[PET-MAD-S 1.6 (machine-learned potential)] Al₂In₂CaBaTe₈ [#89], -1% biaxial strain in the (001) plane: V/N = 35 Å³/atom
[r2SCAN] Hf₂CP [#166]: V/N = 15 Å³/atom
[r2SCAN+U] W₃V₂O₁₄ [#13]: V/N = 14 Å³/atom
[PBEsol] Nb₃VC₂N₂ [#156]: V/N = 10 Å³/atom
[HSE06] NiAgV₆ [#200]: V/N = 13 Å³/atom
[r2SCAN] NiPdGa2 [P21]: V/N = 14 Å³/atom
[r2SCAN+rVV10] RbOsHBr6 [P1]: V/N = 30 Å³/atom
[PBEsol] Al₃In₂P₅ [#119]: V/N = 22 Å³/atom
[HSE06] CsAuS [Cmcm]: V/N = 35 Å³/atom
[PBEsol] YLa₃O [#221], at 2 GPa: V/N = 26 Å³/atom
[r2SCAN] Co₄CeB [#191]: V/N = 12 Å³/atom; vs experiment: volume 12.53 Å³/atom (diffraction)
[r2SCAN+rVV10] Pb₅SrTe₆ [#12]: V/N = 35 Å³/atom
[r2SCAN] Cu₂B₂S₃Se [#5], -2% biaxial strain in the (001) plane: V/N = 14 Å³/atom
[r2SCAN] Ga₂Zn₁₀Mg [#69]: V/N = 16 Å³/atom
[TM] AlZr₂C MAX phase [#194]: V/N = 17 Å³/atom
[PBEsol] CdAc2O4 [I4/mmm]: V/N = 17 Å³/atom
[r2SCAN] Al₂SrO₄ [#5]: V/N = 14 Å³/atom; vs experiment: Al2SrO4 (P21): volume 13.71 Å³/atom (diffraction)
[AM05] Ba2TiSnO6 [Fm-3m]: V/N = 13 Å³/atom
[SevenNet-l3i5+D3(BJ) (machine-learned potential)] GaRbSbH [#156]: V/N = 26 Å³/atom
[r2SCAN] Ni₉LaSr₂ [#166]: V/N = 15 Å³/atom
[r2SCAN] Fe₅W₄Ge [#123]: V/N = 13 Å³/atom
[r2SCAN] ZnCu₂SiSSe₃ [#8], Cm order with 67% unlike pairs: V/N = 20 Å³/atom
[r2SCAN] Ga7AsN6 [R3]: V/N = 13 Å³/atom
[r2SCAN] Ba8IrPdAu2 [P2/m]: V/N = 46 Å³/atom
[r2SCAN] Fe₀.₂₆₇Ru₀.₇₃₃Si [#221], statistically disordered mixed crystal: V/N = 12 Å³/atom
[r2SCAN] CuPt₃Ba₂Si₄ [#115]: V/N = 20 Å³/atom
[MACE-MPA-0 (machine-learned potential)] Cu₃CoSc₄ [#25]: V/N = 17 Å³/atom
[PBEsol] NbTi₅C₃ [#12]: V/N = 13 Å³/atom
[r2SCANh] Ga₄CdMgS₈ [#81]: V/N = 22 Å³/atom
[r2SCAN] SnBi₄SiO₁₀ [#8]: V/N = 15 Å³/atom
[r2SCAN+rVV10] Pt₄Ba₃Sb₄ [#71]: V/N = 27 Å³/atom
[r2SCAN+U] YV0.875Al0.125O3 [Pnma], random alloy: V/N = 11 Å³/atom